{"compound": "Pb₂InYb₂", "space_group": "Cmmm, #65", "method": "a learned potential, quasi-harmonic to first order, on a structure that the potential relaxed and DFT didn't", "direction-averaged linear CTE at 300 K (MLIP) [×10⁻⁶ K⁻¹]": 25.8, "Grüneisen γ (300 K, ML potential)": 1.97, "thermal pressure coefficient at 300 K from a machine-learning potential [MPa/K]": 2.97, "linear thermal expansion coefficient along the a axis at 300 K from a machine-learning potential [×10⁻⁶ K⁻¹]": 40.9, "MLIP-predicted axial thermal expansion coefficient α_b at 300 K [×10⁻⁶ K⁻¹]": 30.5, "MLIP-predicted c-axis CTE at 300 K [×10⁻⁶ K⁻¹]": 6.0}
{"compound": "Ti₃LiN₄", "space_group": "Cmmm, #65", "method": "PET-OMAD, quasi-harmonic to first order (on a structure that the potential relaxed and DFT didn't)", "direction-averaged linear CTE at 300 K (MLIP) [×10⁻⁶ K⁻¹]": 7.6, "mean linear thermal expansion coefficient from 300 to 1000 K predicted by a machine-learning potential [×10⁻⁶ K⁻¹]": 9.3, "Grüneisen γ (300 K, ML potential)": 1.62, "linear thermal expansion coefficient along the a axis at 300 K from a machine-learning potential [×10⁻⁶ K⁻¹]": 9.8, "MLIP-predicted axial thermal expansion coefficient α_b at 300 K [×10⁻⁶ K⁻¹]": 6.9, "MLIP-predicted c-axis CTE at 300 K [×10⁻⁶ K⁻¹]": 6.0}
{"compound": "Al₅Ni₃Mo₄B₄", "space_group": "Pmmm, #47", "method": "a learned potential, quasi-harmonic to first order, on a structure that the potential relaxed and DFT didn't", "direction-averaged linear CTE at 300 K (MLIP) [×10⁻⁶ K⁻¹]": 8.9, "mean linear thermal expansion coefficient from 300 to 1000 K predicted by a machine-learning potential [×10⁻⁶ K⁻¹]": 10.1, "Grüneisen γ (300 K, ML potential)": 1.85, "thermal pressure coefficient at 300 K from a machine-learning potential [MPa/K]": 5.37, "linear thermal expansion coefficient along the a axis at 300 K from a machine-learning potential [×10⁻⁶ K⁻¹]": 8.5, "MLIP-predicted axial thermal expansion coefficient α_b at 300 K [×10⁻⁶ K⁻¹]": 9.2}
{"compound": "scandium trifluoride (ScF₃)", "space_group": "Fd3̄m, #227", "method": "PET-OMAD, quasi-harmonic to first order (on a structure that the potential relaxed and DFT didn't)", "direction-averaged linear CTE at 300 K (MLIP) [×10⁻⁶ K⁻¹]": -3.5, "mean linear thermal expansion coefficient from 300 to 1000 K predicted by a machine-learning potential [×10⁻⁶ K⁻¹]": -1.9, "Grüneisen γ (300 K, ML potential)": -0.28, "linear thermal expansion coefficient along the a axis at 300 K from a machine-learning potential [×10⁻⁶ K⁻¹]": -3.5, "MLIP-predicted axial thermal expansion coefficient α_b at 300 K [×10⁻⁶ K⁻¹]": -3.5, "MLIP-predicted c-axis CTE at 300 K [×10⁻⁶ K⁻¹]": -3.5, "measured": "ScF3 (cubic ReO3-type, Pm-3m): linear thermal expansion coefficient = -3.4 10⁻⁶/K (powder, 295 to 800 K, temperature-dependent X-ray diffraction); ScF3 (cubic, Pm-3m): linear thermal expansion coefficient = -3.88 10⁻⁶/K (powder, 325 to 675 K)"}
{"compound": "ScLiCs₂Br₆", "space_group": "Fm3̄m, #225", "method": "PET-OMAD, quasi-harmonic to first order (on a structure that the potential relaxed and DFT didn't)", "direction-averaged linear CTE at 300 K (MLIP) [×10⁻⁶ K⁻¹]": 42.3, "Grüneisen γ (300 K, ML potential)": 1.90, "linear thermal expansion coefficient along the a axis at 300 K from a machine-learning potential [×10⁻⁶ K⁻¹]": 42.3, "MLIP-predicted axial thermal expansion coefficient α_b at 300 K [×10⁻⁶ K⁻¹]": 42.3, "MLIP-predicted c-axis CTE at 300 K [×10⁻⁶ K⁻¹]": 42.3}
{"compound": "MgLa₃O", "space_group": "Pm3̄m, #221", "method": "PET-OMat, quasi-harmonic to first order, on a structure that the potential relaxed and DFT didn't", "direction-averaged linear CTE at 300 K (MLIP) [×10⁻⁶ K⁻¹]": 12.2, "mean linear thermal expansion coefficient from 300 to 1000 K predicted by a machine-learning potential [×10⁻⁶ K⁻¹]": 12.9, "Grüneisen γ (300 K, ML potential)": 1.33, "thermal pressure coefficient at 300 K from a machine-learning potential [MPa/K]": 1.93, "linear thermal expansion coefficient along the a axis at 300 K from a machine-learning potential [×10⁻⁶ K⁻¹]": 12.2, "MLIP-predicted axial thermal expansion coefficient α_b at 300 K [×10⁻⁶ K⁻¹]": 12.2}
{"compound": "Cr2Ni3B4", "space_group": "Immm", "method": "a learned potential, quasi-harmonic to first order, on a structure that the potential relaxed and DFT didn't", "direction-averaged linear CTE at 300 K (MLIP) [×10⁻⁶ K⁻¹]": 8.5, "mean linear thermal expansion coefficient from 300 to 1000 K predicted by a machine-learning potential [×10⁻⁶ K⁻¹]": 10.2, "Grüneisen γ (300 K, ML potential)": 1.69, "thermal pressure coefficient at 300 K from a machine-learning potential [MPa/K]": 5.98, "linear thermal expansion coefficient along the a axis at 300 K from a machine-learning potential [×10⁻⁶ K⁻¹]": 9.6, "MLIP-predicted axial thermal expansion coefficient α_b at 300 K [×10⁻⁶ K⁻¹]": 9.2}
{"compound": "2H-NbLiS₂", "method": "PET-OMAD, quasi-harmonic to first order (on a structure that the potential relaxed and DFT didn't)", "direction-averaged linear CTE at 300 K (MLIP) [×10⁻⁶ K⁻¹]": 13.5, "Grüneisen γ (300 K, ML potential)": 1.33, "linear thermal expansion coefficient along the a axis at 300 K from a machine-learning potential [×10⁻⁶ K⁻¹]": 7.7, "MLIP-predicted axial thermal expansion coefficient α_b at 300 K [×10⁻⁶ K⁻¹]": 7.7, "MLIP-predicted c-axis CTE at 300 K [×10⁻⁶ K⁻¹]": 25.1}
{"compound": "CoCuLuSmO₆", "space_group": "R3, #146", "method": "a learned potential, quasi-harmonic to first order, on a structure that the potential relaxed and DFT didn't", "direction-averaged linear CTE at 300 K (MLIP) [×10⁻⁶ K⁻¹]": 10.2, "mean linear thermal expansion coefficient from 300 to 1000 K predicted by a machine-learning potential [×10⁻⁶ K⁻¹]": 12.4, "Grüneisen γ (300 K, ML potential)": 1.51, "thermal pressure coefficient at 300 K from a machine-learning potential [MPa/K]": 4.72, "linear thermal expansion coefficient along the a axis at 300 K from a machine-learning potential [×10⁻⁶ K⁻¹]": 11.7, "MLIP-predicted axial thermal expansion coefficient α_b at 300 K [×10⁻⁶ K⁻¹]": 11.7}
{"compound": "Co₂NiTeO₆", "space_group": "R3̄, #148", "method": "PET-OMat, quasi-harmonic to first order, on a structure that the potential relaxed and DFT didn't", "direction-averaged linear CTE at 300 K (MLIP) [×10⁻⁶ K⁻¹]": 7.8, "mean linear thermal expansion coefficient from 300 to 1000 K predicted by a machine-learning potential [×10⁻⁶ K⁻¹]": 9.4, "Grüneisen γ (300 K, ML potential)": 0.87, "thermal pressure coefficient at 300 K from a machine-learning potential [MPa/K]": 2.48, "linear thermal expansion coefficient along the a axis at 300 K from a machine-learning potential [×10⁻⁶ K⁻¹]": 8.2, "MLIP-predicted axial thermal expansion coefficient α_b at 300 K [×10⁻⁶ K⁻¹]": 8.2}
{"compound": "Sn₅Nb₃Cs₂Br", "space_group": "R3̄m, #166", "method": "a learned potential, quasi-harmonic to first order, on a structure that the potential relaxed and DFT didn't", "direction-averaged linear CTE at 300 K (MLIP) [×10⁻⁶ K⁻¹]": 28.5, "Grüneisen γ (300 K, ML potential)": 1.08, "thermal pressure coefficient at 300 K from a machine-learning potential [MPa/K]": 1.28, "linear thermal expansion coefficient along the a axis at 300 K from a machine-learning potential [×10⁻⁶ K⁻¹]": 10.5, "MLIP-predicted axial thermal expansion coefficient α_b at 300 K [×10⁻⁶ K⁻¹]": 10.5, "MLIP-predicted c-axis CTE at 300 K [×10⁻⁶ K⁻¹]": 64.4}
{"compound": "IrTh₂Ge₂", "space_group": "C2/m, #12", "method": "PET-MAD, quasi-harmonic to first order (on a structure that the potential relaxed and DFT didn't)", "direction-averaged linear CTE at 300 K (MLIP) [×10⁻⁶ K⁻¹]": 9.1, "mean linear thermal expansion coefficient from 300 to 1000 K predicted by a machine-learning potential [×10⁻⁶ K⁻¹]": 9.3, "Grüneisen γ (300 K, ML potential)": 1.63}